Simulation summary

| compound | space group | system | method | remark | result | experiment |
|---|---|---|---|---|---|---|
| hexagonal RuCoTa | P6_3/mmc | - | DFT (r2SCAN) | - | number of 5d electrons per tantalum atom in filled states 3.9; normalized first moment of the occupied Ta 5d projected density of states about EF -2.97 eV; number of 3d electrons per cobalt atom in filled states 7.9; normalized first moment of the occupied Co 3d projected density of states about EF -1.87 eV; number of 4d electrons per ruthenium atom in filled states 7.3; normalized first moment of the occupied Ru 4d projected density of states about EF -2.82 eV | - |
| monoclinic GaAgCa | C2/m | - | DFT (r2SCAN) | - | elastic tensor component C11 84.4 GPa; elastic tensor component C12 36.9 GPa; elastic tensor component C13 41.2 GPa; elastic tensor component C22 121 GPa; elastic tensor component C23 28.5 GPa; elastic tensor component C33 93.7 GPa | - |
| orthorhombic Sc2CaO4 | Cmcm | - | hybrid DFT (HSE06) | - | calculated E_gap 4.49 eV | - |
| triclinic C15H13ClN2S | P-1 | - | r²SCAN+rVV10 | - | convex hull distance ΔE_hull 224 meV atom⁻¹; crystal binding energy relative to isolated atoms 5.02 eV per atom; mass per unit volume 1.47 g/cm^3 | - |
| orthorhombic ZnSiO3 | Amm2 | - | AM05+U | - | volume 12.7 Å^3/atom | ZnSiO3 (C2/c): volume = 11.05 Å³/atom (diffraction) |
| orthorhombic Ga2SrS4 | Fddd | - | DFT (r2SCAN) | - | electron DOS effective mass 1.1 m_e; electron effective density of states (Nc) at 300 K 2.9e+19 per cm³; ΔE to next CB 0.27 eV; mh* 1.2 m_e; density of states effective mass of holes 2.2 m_e; hole effective density of states (Nv) at 300 K 8e+19 per cm³ | - |
| tetragonal Mg5Sc4Sr | P4/mmm | - | DFT (r2SCAN) | - | magnetization 0.021 T; DOS spin polarization at EF -5 % | - |
| trigonal Zn5MgO6 | P-3m1 | under an applied pressure of 6 GPa | hybrid DFT (HSE06) | - | volume 9.4 Å^3/atom | - |
| orthorhombic Ni4In | Immm | in the ferromagnetic phase | DFT (r2SCAN) | - | volume 12.4 Å^3/atom | - |
| monoclinic Bi2O3 | P2_1/c | - | DFT (r2SCAN) | - | Fröhlich polaron constant α of conduction electrons 2.86; electron polaron binding energy 134 meV; electron polaron effective mass 1.9 m_e; Fröhlich electron-phonon coupling parameter for holes 3.82; hole polaron binding energy 181 meV; hole-polaron mass m_pol 4.6 m_e | - |
| monoclinic Ni2CoTiSi2 | P2_1/m | - | PET-OMat-S (machine-learned potential) | - | minimum optical phonon frequency ω_min at the Γ point (imaginary modes negative) 112.9 cm-1 | - |
| monoclinic Zn2MgO3 | Cc | - | DFT (r2SCAN) | signs depend on the cell's orientation | nonlinear optical coefficient d33 6.57 pm/V; nonlinear optical coefficient d12 4.37 pm/V; nonlinear optical coefficient d11 -4.25 pm/V; nonlinear optical coefficient d31 -3.11 pm/V; nonlinear optical coefficient d32 -2.90 pm/V; nonlinear optical coefficient d13 0.01 pm/V | - |
| tetragonal Al2CuSe4 | P-42m | - | DFT (r2SCAN) | - | average Bader volume of Cu 15.0 Å3; average Bader volume of Al 6.3 Å3; average Bader volume of Se 34.0 Å3 | - |
| hexagonal Au3Cu2Sr | P6/mmm | - | DFT (r2SCAN) | - | avg. Im ε_inter for λ from 800 to 2500 nm 23 | - |
| 3R-MoSe2 | R3m | at 600 K | r²SCAN+rVV10 | - | median MFP of heat-carrying phonons 59 nm; v_median of heat-carrying phonons 2.9 km/s; median phonon lifetime (heat-carrying modes) 15 ps | - |
| hexagonal IrCo7 | P-6m2 | - | BEEF-vdW | - | calculated E_gap 0.00 eV | - |